Crystal  Space group  Case  Functional  Remark  Result  experiment
Mg2NiSn  P6_3/mmc  -  DFT (r2SCAN)  -  nearest neighbours (Ni–Sn) 2.57 Å; nearest neighbours (Mg–Ni) 2.76 Å  -
Sn2GeS4  P2_1/m  -  r²SCAN+rVV10  -  energy of formation -0.4 eV per atom  -
V4FeIr5  P4/mmm  -  DFT (r2SCAN)  -  mean Bader basin volume (V) 9.1 Å³; mean Bader basin volume (Fe) 9.6 Å³; mean Bader basin volume (Ir) 18.2 Å³  -
BeCdSe2  I-42d  -  vdW-DF-cx  -  hole mass (harmonic mean over directions) 0.359 m_e  -
Lu2SiO5  P21/c  Al on Si's site  hybrid DFT (HSE06)  further charges may be stable  transition level above valence band (0/-1) 0.95 eV; transition level below conduction band (0/-1) 5.39 eV  -
In5N2PAs2  Cm  -  PET-OMat-S (machine-learned potential)  -  lowest optical phonon at the zone centre (negative if imaginary) 41.39 cm⁻¹  -
CaAg5  F-43m  -  DFT (r2SCAN)  -  elastic constant (C11) 101 GPa; elastic constant (C12) 64.5 GPa; elastic constant (C44) 28.4 GPa  -
RbMgInBr6  P312  on the lattice of RbCdInBr6  PBEsol+D3(BJ)  doubtful: it relaxed to a cell whose proportions differ from the given one's by over 8%  computed band gap 2.7 eV  -
HfZr2PdCu2Al3  Amm2  -  DFT (r2SCAN)  -  interband ε2 (0.5 eV) 37; interband ε2 (0.75 eV) 42; interband ε2 (1 eV) 36; interband ε2 (1.25 eV) 35; interband ε2 (1.5 eV) 27; interband ε2 (2 eV) 20  -
Ni2IrPd  R-3m  -  DFT (r2SCAN)  -  computed band gap 0.0 eV  -
RuWO4  P2_1  -  DFT (r2SCAN)  -  volume 11 Å³ per atom  -
EuCuCmTe3  Cmcm  -  r²SCAN+rVV10  -  energy of formation -1.3 eV per atom  -
Mg4CuGa  I422  +2.4% biaxial strain in the (110) plane  PET-OMAD-S (machine-learned potential)  -  volume 19 Å³ per atom  -
CoPd2Al3  P4/mmm  -  DFT (r2SCAN)  -  density 7.32 g/cm³  -
Fe3GaC  R-3m  -  DFT (r2SCAN)  -  states at the Fermi level per eV per atom of its element (Fe 3d) 0.67; states at the Fermi level per eV per atom of its element (Ga 4s) 0.006; states at the Fermi level per eV per atom of its element (Ga 4p) 0.066; states at the Fermi level per eV per atom of its element (C 2p) 0.053  -
Zn3BeS4  P-43m  -  DFT (r2SCAN)  -  electron Frohlich coupling 0.582; electron polaron binding 28 meV; electron polaron mass 0.28 m_e; hole Frohlich coupling 1.13; hole polaron binding 55 meV; hole polaron mass 1.2 m_e  -
RhTaO4  Cmmm  -  hybrid DFT (HSE06)  -  computed least direct gap 1.21 eV; computed band gap with spin-orbit coupling 1.27 eV  -
Y2Pa2Se7  Imm2  -  DFT (r2SCAN)  -  energy above hull 37 meV/atom; cohesive energy 5.37 eV/atom; density 7.33 g/cm³; formation energy with spin-orbit coupling -1.856 eV/atom  -
Y4Pd12Ga  Im-3m  -  DFT (r2SCAN)  -  volume 17 Å³ per atom  -
Cr4TiTe8  P-3m1  -  r²SCAN+rVV10  -  electrons per atom (filled shells, Cr 3d) 4.9; band centre from the Fermi level (filled shells, Cr 3d) -2.33 eV; electrons per atom (filled shells, Ti 3d) 2.8; band centre from the Fermi level (filled shells, Ti 3d) -2.49 eV; electrons per atom (filled shells, Te 5s) 1.8; band centre from the Fermi level (filled shells, Te 5s) -11.40 eV  -
TlFe(SeO4)2  R-3  -  r²SCAN+U  -  electrons per atom (filled shells, Se 4p) 1.4; band centre from the valence band top (filled shells, Se 4p) -5.65 eV; electrons per atom (filled shells, O 2p) 4.9; band centre from the valence band top (filled shells, O 2p) -2.58 eV  -
ordered YSn0.5Si0.5  P2_1/m  -  DFT (r2SCAN)  metallic, and in good metals electrons carry most of the heat  bulk over shear modulus 1.54; longitudinal sound speed 5.20 km/s; transverse sound speed 3.07 km/s; mean sound speed 3.40 km/s; Debye temperature 348 K; minimum lattice thermal conductivity 0.74 W/(m K)  -
Sc5Co4Pt  P4/mmm  -  DFT (r2SCAN)  -  mean interband ε2 from 800 to 2500 nm 20  -
Mg2MnMoO6  P1  -  r²SCAN+U and HSE06  signs depend on the cell's orientation  piezoelectric strain coefficient (d31) -0.6 pC/N; piezoelectric strain coefficient (d32) -0.9 pC/N; piezoelectric strain coefficient (d33) 3.1 pC/N; piezoelectric strain coefficient (d34) -2.7 pC/N; piezoelectric strain coefficient (d35) 0.4 pC/N; piezoelectric strain coefficient (d36) 0.4 pC/N  -
La2Au6In  P-3m1  -  DFT (r2SCAN)  -  interband ε2 (3 eV) 5.8; interband ε2 (5 eV) 7.8  -
AuCu  Pm-3m  -  OFR2  -  energy of formation 0.0 eV per atom  AuCu (P4/mmm): formation enthalpy -18 kJ/mol
Hf2SnSSe5  P3m1  +1.6% uniaxial strain along [11-20]  rVV10  -  computed smallest direct gap 0.911 eV  -
CoAl3O6  R3  -  r²SCAN+U  -  elastic constant (C11) 488 GPa; elastic constant (C12) 159 GPa; elastic constant (C13) 143 GPa; elastic constant (C33) 474 GPa; elastic constant (C44) 165 GPa; elastic constant (C14) 8.1 GPa  -
Bi2ZnO5  Pbca  -  DFT (r2SCAN)  -  volume 14 Å³ per atom  -
K2Mg2Nb4O13  C2/m  -  r²SCAN shifted to the HSE06 gap  -  refractive index at 589 nm (at 7° from a) 1.93; refractive index at 589 nm (along b) 1.99; refractive index at 589 nm (nearly perpendicular to the ab plane) 2.07  -
TaCoAs  Pnma  -  r²SCAN + SOC  -  orbital moments (spins along c, Co) 0.058 μB  -
MgHfO3  R-3  -  RPA@r²SCAN  -  energy of formation -3.4 eV per atom  -